When ZnBeS2 (R3m) is calculated with r2SCAN (remark: signs depend on the cell's orientation), the Pockels coefficient (r33) is -1.08 pm/V, the Pockels coefficient (r22) is 0.42 pm/V, the Pockels coefficient (r51) is 0.28 pm/V and the Pockels coefficient (r13) is 0.25 pm/V. When CoAgPtNiAl4 (Pmmm) is calculated with rMS-RPBEl, the density of states within about 0.2 eV of the Fermi level is 0.345 states/eV per atom, the spin polarisation near the Fermi level is -18.51 % and the largest spin moment on one atom is 1.002 μB. When AgPS (Pnma) is calculated with r2SCAN, the volume is 20.8 Å³/atom. When Sc3MgRh4 (R-3m) is calculated with r2SCAN, the mean Bader basin volume (Sc) is 9.9 Å³, the mean Bader basin volume (Mg) is 5.4 Å³ and the mean Bader basin volume (Rh) is 23.3 Å³. We ran BEEF-vdW on ZnSc2S4 (Fd-3m) and found that its lattice constant a is 10.577 Å. In experiments on it, a = 10.481 Å (cubic spinel, powder X-ray diffraction). When Zn8SeTe7 (Pmm2) is calculated with r2SCAN+D4+SOC, the volume is 27.5 Å³/atom. When O-site N (NO) in NdBi2O4I (P4/mmm) (growth conditions giving the lowest defect formation energy) is calculated with r2SCAN with HSE06 band edges, the formation energy with Fermi level at valence band top (charge +2) is 1.61 eV, the formation energy with Fermi level at valence band top (charge 0) is 3.39 eV and the formation energy with Fermi level at valence band top (charge -1) is 4.38 eV. When CrFePd14 (P4/mmm) is calculated with r2SCAN + SOC, the magnetic anisotropy constant is -0.39 MJ/m³, the magnetic anisotropy energy is -0.29 meV per magnetic atom and the spin magnetisation is 0.16 T. We ran r2SCAN on MnCo (Imma) and found that its magnetic moment is 2.63 μB/atom. We ran r2SCAN+rVV10 on TlAgTiBr6 (P312) and found that its electron density of states mass is 5.1 m_e, its effective density of conduction states at 300 K is 2.9e+20 per cm³, its distance to the next conduction band is 0.05 eV, its hole mass is 1.1 m_e, its hole density of states mass is 1.6 m_e and its effective density of valence states at 300 K is 5.3e+19 per cm³. When VMnRu2 (P4/mmm) is calculated with r2SCAN, the elastic constant (C11) is 371 GPa, the elastic constant (C12) is 174 GPa, the elastic constant (C13) is 161 GPa, the elastic constant (C33) is 285 GPa, the elastic constant (C44) is 106 GPa and the elastic constant (C66) is 125 GPa. When RhSbTe4 (P2/m) is calculated with r2SCAN+rVV10, the unscreened plasma energy of free electrons is 4.13 eV, the least unscreened plasma energy over polarisations is 3.78 eV, the lowest plasmon is 17.78 eV, the plasmonic quality −ε1/ε2 at 633 nm is 0.05, the sunlight absorbed by an opaque piece is 38 % and the daylight through a 10 nm film is 14 %. When Rb2CeSb2O6 (C2/m) is calculated with r2SCAN+rVV10, the field gradient Vzz (Sb) is -32.4 ×10²¹ V/m², the field gradient's asymmetry (Sb) is 0.01, the quadrupole coupling size (Sb) is 426 MHz and the highest NQR line (Sb) is 128 MHz. We ran r2SCAN+U on CsFeBP2O8(OH) (P21/c) and found that its mean spins with what they induce (Fe) is 5 μB. We ran r2SCAN on TiMnAu6 (C2/m) (remark: metallic, and in good metals electrons carry most of the heat) and found that its bulk over shear modulus is 3.99, its longitudinal sound speed is 3.59 km/s, its transverse sound speed is 1.55 km/s, its mean sound speed is 1.76 km/s, its Debye temperature is 204 K and its minimum lattice thermal conductivity is 0.56 W/(m K). We ran MS2 on Na2LaBiTe4 (P2/m) and found that its hole mass (harmonic mean over directions) is 0.380 m_e.